Calculated properties

Compound & Symmetry & Case & Theory & Remark & Result & experimental value \\
\hline
C10H20O7 & P-1 & - & r2SCAN+rVV10 shifted to the HSE06 gap & - & n(589 nm) at 22° from the a axis 1.59; n (λ = 589 nm, E at 26° to b) 1.61; n at 589 nm along the indicatrix axis 32° from the crystallographic c axis 1.62 & - \\
film of nickel monoaluminide (110) on ditungsten carbide (111) & - & - & r2SCAN+rVV10 & - & work of separation (WoS) 3.01 J/m²; work of adhesion W$_{ad}$ (at most 2γ_metal) 3.01 J/m²; interlayer distance at the interface 1.78 angstrom & - \\
rhombohedral CdHg$_2$Zn$_2$Te$_5$ & No. 160 & - & PET-OMAD-S (machine-learned potential) & - & elastic constant C$_{44}$ 13.10 GPa; isotropic Poisson ratio (VRH) 0.345; longitudinal sound velocity v$_l$ (polycrystalline) 3.060 km/s; v$_t$ (polycrystal) 1.490 km/s; Debye temperature Θ$_D$ from the average sound velocity 157.2 K & - \\
monolayer HfSe2 on Nb(110) & - & - & r2SCAN+rVV10 & - & unrelaxed work of separation W$_{sep}$ 1.758 J/m²; equilibrium interlayer distance d$_{eq}$ 2.22 angstrom; contact work function 4.699 eV; vacuum level change (sheet-covered minus bare surface) 0.068 eV & - \\
orthorhombic MgZrAu$_4$ & No. 65 & - & r²SCAN & - & mean Mg Bader volume 5.6 Å³; mean Zr Bader volume 12.9 Å³; mean Au Bader volume 22.5 Å³ & - \\
non-crystalline Al–Si–O (25 at.% Al, 12.5 at.% Si and 62.5 at.% O) & - & native oxygen interstitial & HSE & this method missed its lab check; a learned potential made the glass; HSE06 spreads holes too much in silica & 1σ site-to-site variation in the vertical trap level above E$_V$, charge state change +1 to 0 0.78 eV; 1σ site-to-site variation in the vertical trap level above E$_V$, charge state change -1 to -2 0.60 eV & - \\
α-Si$_3$N$_4$ & - & yttrium-for-silicon substitution, 6c site (0.08, 0.51, 0) & r2SCAN with HSE06 band edges & - & unpaired-spin count for q = +3 0.00; unpaired-spin count for q = +2 1; unpaired-spin count for q = 0 1; unpaired-spin count for q = -1 0.00 & - \\
F-43m BN(110) on Fm-3m Al(110) & - & - & r2SCAN+rVV10 & an idealized interface; this method failed its lab check & inverse areal capacitance of the interface with ions free to relax -2.2 m²/F; added EOT (electronic + ionic response) -0.8 angstrom & - \\
CsAsOF2 & P212121 & (101) surface & r²SCAN & - & surface formation energy 0.17 J/m² & - \\
cubic Ca$_2$TiSnO$_6$ & No. 225 & - & HISS & doubtful & hole eff. mass (directional harmonic avg.) 1.052 m0 & - \\
NiAs-type MgS & P63/mmc & - & r2SCAN+rVV10 & - & K$_0$ 81 GPa & MgS (Fm-3m): bulk modulus = 78.9 GPa (powder, high-pressure equation of state) \\
monoclinic Au$_3$GaSb & No. 11 & - & r²SCAN & - & minimum Au–Ga interatomic distance 2.60 angstrom; minimum Au–Sb interatomic distance 2.64 angstrom & - \\